Calculated properties

r²SCAN+rVV10 predicts that MgCeI6 [P-31m] has a mean Bader basin volume (Ce) of 20.2 Å³, a mean Bader basin volume (Mg) of 6.5 Å³ and a mean Bader basin volume (I) of 50.0 Å³.
r²SCAN with HSE06 band edges gives an O vacancy defect in Mo4Nd2TlLiO16 [C2/c] (8f (0.23, 0.16, 0.87), growth conditions giving the lowest defect formation energy) a formation energy with Fermi level in mid gap of 0.76 eV.
HSE06 hybrid DFT predicts that Ga on Ge's site next to Sb on Ge's site in rutile GeO2 [P42/mnm] has a binding energy (positive if they attract) (Ga_Ge(-1) + Sb_Ge(+1) → Ga_Ge–Sb_Ge(0)) of 0.43 eV.
r²SCAN+rVV10 predicts that C6H10N8S2 [C2/c] has a volume of 10.1 Å³/atom.
r2SCAN meta-GGA gives TlKGeSeS2 [P-1] a r2SCAN gap without the coupling of 1.90 eV.
r²SCAN+rVV10 gives an In2O3(100) (Ia-3)/SrY2O4(001) (Pnma) stack a shortest distance across of 2.01 Å and an interface dipole of 0.706 eV.
HSE06 hybrid DFT gives Sb migration by the interstitial mechanism in SnO2 [P42/mnm] (rutile, charge +3) a migration barrier (along [1 -1 0]) of 1.39 eV.
r2SCAN meta-GGA gives In2Cu3Pt3 [Pmmm] a field gradient Vzz (In) of 4.68 ×10²¹ V/m², a field gradient's asymmetry (In) of 0.56, a quadrupole coupling size (In) of 87.3 MHz and a highest NQR line (In) of 14.2 MHz.
r²SCAN+rVV10 gives r-BS [R-3m] a highest phonon frequency of 1046 cm-1, a mean phonon frequency of 503 cm-1, a Debye temperature of the mean phonon frequency of 965 K, a widest phonon gap of 219 cm-1, a zero point energy of 93.5 meV/atom and an isochoric specific heat at 298 K of 0.732 J/(g K).
r²SCAN+D4 gives Mo10Ag6O33 [P-1] a formation energy of -1.77 eV/atom.
HSE06 hybrid DFT predicts that GdCl4 [C2/m] has a calculated band gap of 4.68 eV.
DFT-LDA predicts that FeSi [Pm-3m] has a formation energy of -0.70 eV/atom. Experimentally, FeSi (P213) has a formation enthalpy of -78.5 kJ/mol (at 298 K, by metal solution calorimetry).
r2SCAN meta-GGA predicts that Ga2PtBa3 [C2/c] has a bulk modulus of 31 GPa.
HSE12 gives AuPd3 [I4/mmm] ((100)-plane biaxial strain: -2.25%) a volume of 15.6 Å³/atom.
r2SCAN meta-GGA predicts that Bi3In3Y10 [P-62m] has an electrons outside the atoms per formula unit of 0.03.
r²SCAN+U predicts that BaMo2P4O14 [C2/c] has a net magnetic moment of 0.14 μB/atom.
r²SCAN with HSE06 band edges predicts that Se vacancy in Sc2Se3 [Fddd] (site 16e at 0.37 0.12 0.12) (remark: further charges may be stable) has a transition level above valence band (+2/+1) of 1.40 eV, a transition level below conduction band (+2/+1) of 0.06 eV, a transition level above valence band (+1/0) of 1.44 eV and a transition level below conduction band (+1/0) of 0.02 eV.
r2SCAN meta-GGA predicts that the (001) surface of MnCo6Al5 [Cmmm] (ending in half a plane of Al over 3 Co) has a work function of 3.82 eV.
r²SCAN+rVV10 predicts that UBaP2S8 [P42/mbc] (for T = 600 K) has a cubic forces at classical thermal displacements percent of harmonic of 24, a four phonon percent of heat carrying phonons scattering of 14 and a tunnelling percent of conductivity of 19.
r²SCAN+rVV10 gives a LaOCl(001) (P4/nmm)/Co(10-10) (P63/mmc) stack (remark: an idealized interface; this method failed its lab check) an inverse interface capacitance with relaxed ions of -0.3 m²/F and an added equivalent oxide thickness with relaxed ions of -0.1 Å.
r²SCAN+rVV10 gives GaPt2Se3 [P-3m1] a states at Fermi level with spin-orbit coupling of 0.22 per eV per atom.
GW (G0W0@r²SCAN) predicts that beta-RuP4 has a calculated least direct gap of 1.81 eV, a quasiparticle weight at valence top of 0.77, a quasiparticle weight at conduction bottom of 0.77, a calculated band gap with spin-orbit coupling of 1.63 eV and a calculated least direct gap with spin-orbit coupling of 1.81 eV. When it is measured, the band gap is 0.64 eV (h, triclinic, powder, 400 to 550 K, thermal gap, twice the resistivity activation energy, resistivity vs temperature).
r²SCAN+rVV10 predicts that IrTe6Cl3 [R-3c] (for T = 300 K) has a cubic forces at classical thermal displacements percent of harmonic of 17, a four phonon percent of heat carrying phonons scattering of 18 and a tunnelling percent of conductivity of 10.
vdW-DF3-opt2 predicts that antifluorite SnMg2 [Fm-3m] has a formation energy of -0.22 eV/atom. When it is measured, the formation enthalpy is -0.265 eV/atom (298 K).